Calculated properties

r²SCAN predicts that CaLiAsO4 (space group No. 82) has a cell volume per atom of 12.2 Å3/atom. r²SCAN gives FeV (space group No. 99) a mass per unit volume of 7.01 g/cc, a formation energy with respect to competing phases of 22 meV/atom, a cohesion energy of 4.76 eV atom⁻¹ and a Fermi-level density of states of 0.51 per eV per atom. r²SCAN gives BiLaSr(100) (space group No. 139) (4.9 Å thick film) (remark: doubtful: it includes the strain energy of another functional's geometry) a surface formation energy of 0.67 J/m2. r²SCAN+rVV10 gives Pb2BaS3 (space group No. 71) an electron density-of-states effective mass of 1.10 m₀, a lightest principal electron mass of 0.15 m₀, an effective electron mass m_n* in the direction of largest mass of 1.37 m₀, a CB to CB+1 separation ΔE at the CBM k-point of 0.59 eV, a density of states effective mass of holes m_dh of 1.00 m₀ and a hole effective mass in the lightest direction of 0.25 m₀. r²SCAN+rVV10 with independent particles and HSE06's gap predicts that Cs3OBr (space group No. 194) has an independent-particle electronic dielectric constant of 3.25, an Abbe no. of 19.5, a variation of the optical absorption onset with polarisation of 0.15 eV, a photovoltaic efficiency limit for an absorber thickness of 500 nm of 2.4 % and an optical absorption coefficient α at 589 nm of 0.00 per μm. a study of an altermagnet's splitting in HSE06 (with r²SCAN+U's k-mesh correction) gives Mn5H2F8 (space group No. 136) (remark: from a coarse k-mesh) a HSE06 mean altermagnetic band splitting of 0.158 eV. PBEsol gives CaCu5-type SrCu5 (space group P6/mmm) a cell volume per atom of 15.4 Å3/atom. In the lab, it shows a volume of 16.21 Å³/atom (diffraction). r²SCAN gives RuThNaH6 (space group No. 216) a logarithmic average phonon frequency ω_log in r2SCAN of 22.5 meV, a clean-limit London penetration depth (r2SCAN) of 102 nm, a r2SCAN superconducting coherence length in the clean limit of 598 nm and a λ⟨ω²⟩ (r2SCAN) of 2212 meV². r²SCAN, for the best-conducting or the mean polarisation predicts that AlCuY2 (space group No. 225) (remark: above a zero of ε1 at 0.39 eV that is too damped to count) has a lowest plasmon energy ħω_p (highest-conductivity or averaged polarization) of 12.80 eV. PET-OMAD-S (machine-learned potential) gives K4H3Br (space group Pm-3m) a shear modulus (VRH average) of 9.41 GPa, a polycrystalline Young's modulus (Hill) of 23.52 GPa, an ω_max(Γ) of the simulation cell of 515.7 cm^-1, a mixing enthalpy with respect to Fm-3m KBr and Fm-3m KH of 57.39 meV/atom, an isotropic Poisson ratio (VRH) of 0.249 and an aggregate compressional wave velocity V_P of 3.992 km/s. r²SCAN predicts that NaF3 (space group No. 166) has a cell volume per atom of 15.2 Å3/atom. r²SCAN+rVV10 predicts that AgSc4C2I (space group No. 166) has a formation energy per atom of -0.67 eV atom⁻¹. PET-MAD-S 1.6 (machine-learned potential) gives WRu2Pt (space group Fm-3m) (remark: without LO-TO splitting) an ω_max(Γ) of 161 cm^-1. r²SCAN predicts that TiNiAc2O6 (space group No. 148) has a mass per unit volume of 8.67 g/cc, a formation energy with respect to competing phases of -52 meV/atom and a cohesion energy of 6.55 eV atom⁻¹. r²SCAN+SOC gives CdHgSe2 (space group P-4m2) (remark: doubtful: it includes the strain energy of another functional's geometry) a formation energy per atom of -0.50 eV atom⁻¹. r²SCAN predicts that W4Rb2O13 (space group No. 3) has a maximum electromechanical coupling coefficient k_t² of 48.8 %, a maximum longitudinal piezoelectric strain coefficient of 36.4 pC/N, a largest e_33 over all crystal orientations of 4.92 C/m2, a maximum e31,f of 1.76 C/m2, a maximum piezoelectric voltage constant g_33 of 109.1 mV m/N and a highest thin-film figure of merit for energy harvesting (e31,f²/ε) of 14.7 GPa. r²SCAN+rVV10 gives Zn2(NH2)F3 (space group Cm) a net magnetic moment μ of 0.00 μB/atom. r²SCAN, for the best-conducting or the mean polarisation gives Al4Ba (space group No. 139) (remark: above a zero of ε1 at 1.21 eV that is too damped to count) a lowest plasmon energy ħω_p (highest-conductivity or averaged polarization) of 11.87 eV. r²SCAN predicts that PtUSi (space group No. 63) has a mass per unit volume of 12.77 g/cc, a formation energy with respect to competing phases of 18 meV/atom, a cohesion energy of 6.19 eV atom⁻¹ and a Fermi-level density of states of 0.80 per eV per atom. PBE predicts that Gd2SiS (space group No. 166) has a largest local moment of 6.93 μB, a magnetization of 0.00 T, a Fermi-level spin polarization magnitude of 0.0 % and a magnetic energy difference ΔE = E_other − E_FM (lowest-energy other order) of -4 meV per magnetic atom. r²SCAN predicts that GeO2 (space group No. 122) has a mass per unit volume of 3.62 g/cc, a formation energy with respect to competing phases of 73 meV/atom and a cohesion energy of 4.93 eV atom⁻¹. In experiments on GeO2 (tetragonal, P42/mnm), the density is 6.239 g/cm³ (298 K) and the cohesive energy is 4.9919 eV per atom (0 K). r²SCAN+U gives Ni9O10 (space group No. 164) a net magnetic moment μ of 0.00 μB/atom. PBEsol predicts that A15 V3As (space group Pm-3n) has a shear modulus (VRH average) of 116.7 GPa, a polycrystalline Young's modulus (Hill) of 296.0 GPa, a c11 of 392.2 GPa, a c12 of 123.3 GPa, a c44 of 106.1 GPa and an isotropic Poisson ratio (VRH) of 0.268. r²SCAN gives RhNa2H3 (space group No. 71) a cell volume per atom of 11.6 Å3/atom. r²SCAN gives wurtzite BN a cell volume per atom of 5.9 Å3/atom. Measurements on BN (F-43m) find a volume of 5.91 Å³/atom (diffraction). HSE06 gives HfThO4 (space group No. 88) a computed bandgap energy of 6.55 eV. PBE predicts that ZrNi3 (space group Pmmn) has a formation energy per atom of -0.44 eV atom⁻¹. r²SCAN predicts that AlScO3 (space group No. 160) has an optical dielectric constant calculated with r2SCAN of 3.76. PBEsol predicts that Ti5N4H (space group No. 87) has a net magnetic moment μ of 0.00 μB/atom. PBEsol gives MgC2 (space group No. 139) a c33 of 371.2 GPa, a c44 of 14.12 GPa and an isotropic Poisson ratio (VRH) of 0.294. r²SCAN+rVV10 predicts that TaKO3 (space group No. 221) has a computed bandgap energy of 2.63 eV. Measurements on TaKO3 (Pm-3m) find a band gap of 3.6 eV (n-type). r²SCAN+rVV10 gives TiNa2Br6 (space group No. 148) a cell volume per atom of 28.2 Å3/atom.